Computed values

With WC, we obtain for KBaSb (F-43m, no. 216) a volume of 45.0 Å³ per atom.

Calculations on ThRu2SiC (Cmcm, no. 63) with r²SCAN yield a volume of 15.8 Å³ per atom.

Calculations on Y2SiSe (P4/mmm) with HSEsol yield a volume of 23.7 Å³ per atom.

With PBE+U, we obtain for BaTmFe4O7 (P1, no. 1) a volume of 14.2 Å³ per atom.

Calculations on CsHP2O6 (P-1, no. 2) with r²SCAN yield a volume of 16.0 Å³ per atom.

With PET-MAD-S 1.6 (machine-learned potential), we obtain for PbGe6S2Se5 (C2/m, no. 12) a volume of 23.4 Å³ per atom.

With r2SCAN+rVV10, we obtain for Na3Ba2YbBiSb2 (Amm2, no. 38) a volume of 32.7 Å³ per atom.

Calculations on rock-salt HfC (Fm-3m) (+0.5% uniaxial strain along [110]) with GGA-PBEsol yield a volume of 12.3 Å³ per atom.

Calculations on CaMg11Al (C2/m, no. 12) with r²SCAN yield a volume of 23.5 Å³ per atom.

Calculations on TaAu5 (P4/mmm, no. 123) with r2SCAN+SOC yield a volume of 17.3 Å³ per atom.

Calculations on MnNiCuZn (F-43m, no. 216) with r²SCAN yield a volume of 12.3 Å³ per atom.

With r²SCAN, we obtain for Sc3As2 (Pnma, no. 62) a volume of 20.5 Å³ per atom. As measured, Sc3As2 (Pnma) has a volume of 20.49 Å³/atom (diffraction).